Formula & Symmetry & Case & Theory & Remark & Result & measured \\
\hline
TiZrLi$_4$O$_6$ & C2, monoclinic & - & DD-r2SCANH with spin-orbit coupling & - & calculated electronic band gap 6.1 eV & - \\
AgGaCl4 & C2/m & - & MACE-MPA-0+D3(BJ) (machine-learned potential) & - & min. optical phonon freq. at Γ (imag. as negative) 27.57 cm-1 & - \\
TlLu6Sc5O18 & Cm & - & HSE & - & magnetic moment per atom 0.0 μB/atom & - \\
NiTa$_2$C & P6$_3$/mmc, hexagonal & - & r²SCAN & - & cell volume per atom 13 Å³/atom & - \\
Ge$_2$ZrTiO$_6$ & I4mm, tetragonal & - & GGA-PBEsol & - & hole eff. mass (directional harmonic avg.) 0.639 m_e & - \\
Ca4Bi2O & I4/mmm & - & GGA-PBEsol & without LO-TO splitting & maximum zone-center phonon frequency (no LO-TO splitting) 313 cm-1 & - \\
berndtite (tin disulfide) & P-3m1, trigonal & - & PBE+D3(BJ) & - & hole eff. mass (directional harmonic avg.) 0.666 m_e; modulus of rigidity (Hill average) 23.23 GPa; Young's modulus E in the Hill approximation 57.27 GPa; elastic stiffness constant C$_{11}$ 126.4 GPa; elastic stiffness constant C$_{12}$ 32.85 GPa & - \\
tetragonal magnesium hydride & - & ε_[110] = -0.5%, uniaxial & GGA-PBEsol & - & cell volume per atom 10 Å³/atom & unstrained MgH2 (P42/mnm): volume 10.27 Å³/atom (diffraction) \\
GaInSeTe & R3m, rhombohedral & 2D sheet, 2-layer-thick film & r2SCAN+D3(BJ) & - & cleavage energy 0.3 J m⁻² & - \\
HfAs & Fm-3m, cubic & - & anisotropic Eliashberg theory in r2SCAN & - & r2SCAN superconducting critical temperature from the anisotropic Eliashberg equations 7.3 K & - \\
RuLaH$_4$ & Ama2, orthorhombic & - & r2SCAN+rVV10 & - & magnetic moment per atom 0.0 μB/atom & - \\
InNaSe$_2$ & R-3m, rhombohedral & - & HSE06@PBE & - & calculated electronic band gap 1.8 eV & - \\
CoCaN & P2$_1$/c, monoclinic & - & r²SCAN & - & E$_f$ -0.4 eV atom⁻¹ & - \\
Li2RhBi & F-43m & - & GGA-PBEsol & - & E$_f$ -0.4 eV atom⁻¹ & - \\
Li3AgGe & R3m & - & r2SCAN+rVV10 & - & E$_f$ -0.3 eV atom⁻¹ & - \\
MgFeSiO4 & Imm2 & - & GGA-PBEsol & - & mass density 4.26 g/cm^3 & - \\
GaBPSb & P3m1, trigonal & ε_[0001] = -1.5%, uniaxial & GGA-PBEsol & doubtful & average strain perpendicular to the loading direction 0.192 % & - \\
Ba$_3$Te$_2$O$_9$ & P6$_3$/mmc, hexagonal & - & r²SCAN & without LO-TO splitting & maximum zone-center phonon frequency (no LO-TO splitting) 765 cm-1 & - \\
Bi$_3$Zr$_5$Sb & P6$_3$/mcm, hexagonal & - & r²SCAN & - & mass density 9.49 g/cm^3; energy above the convex hull of competing phases 59 meV atom⁻¹; cohesive energy of the solid 4.71 eV atom⁻¹; D(E$_F$) 0.73 per eV per atom & - \\
CuKCsP & Ama2, orthorhombic & - & r²SCAN & - & mass density 3.68 g/cm^3; energy above the convex hull of competing phases 29 meV atom⁻¹; cohesive energy of the solid 2.59 eV atom⁻¹ & - \\
PbAl2S4 & Cccm & - & r2SCAN+rVV10 & - & mass density 4.03 g/cm^3; energy above the convex hull of competing phases 13 meV atom⁻¹; cohesive energy of the solid 4.39 eV atom⁻¹ & PbAl2S4 (tetragonal): density 4.17 g/cm³ (directly measured, not X-ray) \\
alpha-Ta2C & P-3m1 & - & PET-OMat-S (machine-learned potential) & - & cell volume per atom 14 Å³/atom & volume 13.77 Å³/atom (293 K, diffraction) \\
Hf2ZrB6 & R-3m & - & GGA-PBE & - & E$_f$ -1.0 eV atom⁻¹ & - \\
inverse spinel FeMn$_2$O$_4$ & Imma, orthorhombic & - & PBE+U & - & calculated electronic band gap 0.7 eV & - \\